Measured properties

USeO (P4/nmm, Z = 2, diffraction) by measurement -> unit cell volume 106 Å³
MnSe (Fm-3m, 8 atoms per cell, single crystal, single-crystal X-ray diffraction at room temperature) by measurement -> unit cell volume 163 Å³
PrNi9In2 (YNi9In2 type, P4/mbm, Z = 2) by measurement -> unit cell volume 334 Å³
NH4I (γ, PH4I type (B10), P4/nmm, Z = 2, low-temperature phase) by measurement -> unit cell volume 167 Å³
Re3Ge7 (orthorhombic Re3Ge7 type, Cmcm, Z = 4, 300 K, powder XRD refinement) by measurement -> unit cell volume 641 Å³
Tm2SiO5 (P21/c, Z = 4, diffraction) by measurement -> unit cell volume 390 Å³
EuCuSF (P4/nmm, 8 atoms per cell, diffraction) by measurement -> unit cell volume 135 Å³
Co2N (Pnnm, Z = 2, diffraction) by measurement -> unit cell volume 57 Å³
Dy3Cu4Ge4 (Immm, 22 atoms per cell, diffraction) by measurement -> unit cell volume 384 Å³
SnH10Cl4O5 (C2/c, 80 atoms per cell, diffraction) by measurement -> unit cell volume 1020 Å³
UReC2 (Pnma, Z = 4) by measurement -> unit cell volume 192 Å³
CuC6O4N6H14Cl2 (P21/c, Z = 2, 293 K, diffraction) by measurement -> unit cell volume 656 Å³